{"formula": "monoclinic As2Se3", "sg": "P21/c", "case": "sheet, 3 layers", "xc": "RPBE+D3", "E_vac − E_VBM [eV]": 5.23}
{"formula": "C", "sg": "Fd-3m", "case": "(110) surface, 3.8 Å film, hydrogen-capped", "xc": "DFT-PBEsol", "E_vac − E_VBM [eV]": 3.84}
{"formula": "H4NBr", "sg": "P-43m", "case": "(110) surface, 5.6 Å film", "xc": "DFT-PBEsol", "E_vac − E_VBM [eV]": 5.74}
{"formula": "BC8 Ge(110)", "case": "hydrogen-terminated film, 5.0 Å thick", "xc": "DFT-PBE", "E_vac − E_VBM [eV]": 4.89}
{"formula": "In5GaSe4S2", "sg": "Cm", "case": "isolated sheet, 1 ML", "xc": "rev-vdW-DF2", "remark": "doubtful", "E_vac − E_VBM [eV]": 6.19}
{"formula": "InAl2N3", "sg": "Cmc21", "case": "(110) surface, 4.9 Å film", "xc": "DFT-r2SCAN", "E_vac − E_VBM [eV]": 5.11}
{"formula": "chalcopyrite CuAlSe2(110)", "case": "5.9 Å thick", "xc": "HSE03", "E_vac − E_VBM [eV]": 6.09}
{"formula": "B2 TlBr(211)", "xc": "r2SCAN+rVV10", "E_vac − E_VBM [eV]": 5.85}
{"formula": "CuCl", "case": "(110)-cut slab, approx. thickness 9 Å, Br instead of the outermost Cl", "xc": "MS2", "E_vac − E_VBM [eV]": 5.17}
{"formula": "Ba2Sn(010)", "sg": "Pnma", "case": "11.1 Å thick", "xc": "DFT-r2SCAN", "E_vac − E_VBM [eV]": 2.45}
{"formula": "Bi3SbSe6", "case": "sheet, -1% uniaxial strain in its plane, at right angles to a shortest lattice vector", "xc": "DFT-PBEsol", "E_vac − E_VBM [eV]": 5.77}
{"formula": "CoSbS(100)", "sg": "P21/c", "case": "spin-unpolarized", "xc": "r2SCAN+rVV10", "E_vac − E_VBM [eV]": 4.93}
{"formula": "W2MoS3Se3", "sg": "Cm", "case": "isolated sheet, 1 ML", "xc": "DFT (LDA)", "remark": "doubtful", "E_vac − E_VBM [eV]": 5.63}
{"formula": "YSc2InN4(100)", "sg": "I-4m2", "case": "11.6 Å thick", "xc": "DFT-PBE", "E_vac − E_VBM [eV]": 3.73}
{"formula": "Mg2CdZnO4(010)", "sg": "Cm", "case": "6.7 Å thick", "xc": "WC", "E_vac − E_VBM [eV]": 5.56}
{"formula": "ferroelectric NaNO2(010)", "case": "10.8 Å thick", "xc": "PBE0@PBE", "E_vac − E_VBM [eV]": 7.96}
{"formula": "alpha-SnSe", "case": "isolated sheet, 1 ML", "xc": "SCAN", "E_vac − E_VBM [eV]": 4.44, "lab value": "SnSe (orthorhombic (GeS-type, Pnma)): surface ionisation energy = 4.92 eV ((100) face, XPS secondary cut-off)"}
{"formula": "Hg6SeTe5(010)", "sg": "Cm", "case": "6.8 Å thick", "xc": "PBE+D3", "E_vac − E_VBM [eV]": 4.85}
{"formula": "LaTaO4(010)", "sg": "P2/c", "case": "5.7 Å thick", "xc": "HSE06@PBE", "E_vac − E_VBM [eV]": 7.94}
{"formula": "hexagonal La2O3(0001)", "sg": "P-3m1", "case": "12.4 Å thick", "xc": "DFT-PBE", "E_vac − E_VBM [eV]": 5.55}
{"formula": "SnGe4S7Se3", "case": "isolated sheet", "xc": "rSCAN", "remark": "doubtful", "E_vac − E_VBM [eV]": 6.23}
{"formula": "LiScS2(0001)", "sg": "R-3m", "xc": "DFT-r2SCAN", "E_vac − E_VBM [eV]": 4.42}
{"formula": "KYF4", "case": "(11-20)-cut slab, slab thickness of about 8 Å, indexed in the ordered cell, K atoms nearest the surface replaced with Rb", "xc": "DFT-r2SCAN", "E_vac − E_VBM [eV]": 7.91}
{"formula": "SnSiS3(011)", "sg": "Pnma", "xc": "r2SCAN+rVV10", "E_vac − E_VBM [eV]": 6.13}
{"formula": "Cs2PbB6O12", "sg": "R-3c", "case": "(0001) surface", "xc": "r2SCAN+rVV10", "E_vac − E_VBM [eV]": 5.73}
{"formula": "cubic Rb2SnBr6(111)", "case": "12.7 Å thick", "xc": "DFT-PBEsol", "E_vac − E_VBM [eV]": 6.31}
{"formula": "InGaSSe", "case": "As substituting for S (AsS) in a sheet, sublattice concentration 1/9", "xc": "DFT-PBE", "E_vac − E_VBM [eV]": 5.70}
{"formula": "PtSe2", "case": "isolated sheet, 2L, θ = 180°, Se aligned over a deeper Se atom", "xc": "DFT-HSE06", "remark": "doubtful", "E_vac − E_VBM [eV]": 5.38}
{"formula": "B3 MgSe(110)", "case": "10.5 Å thick", "xc": "vdW-DF", "E_vac − E_VBM [eV]": 5.95}
{"formula": "HgMg2SeTe2(100)", "sg": "Imm2", "case": "9.0 Å thick", "xc": "HSE06@PBE", "E_vac − E_VBM [eV]": 5.91}
{"formula": "ordered Sn0.5Ge0.5O2(100)", "sg": "P-421m", "case": "4.6 Å thick", "xc": "optB88-vdW", "E_vac − E_VBM [eV]": 8.28}
{"formula": "ordered SnS0.5Se0.5(100)", "sg": "Pmn21", "case": "8.2 Å thick", "xc": "SCAN", "E_vac − E_VBM [eV]": 5.26}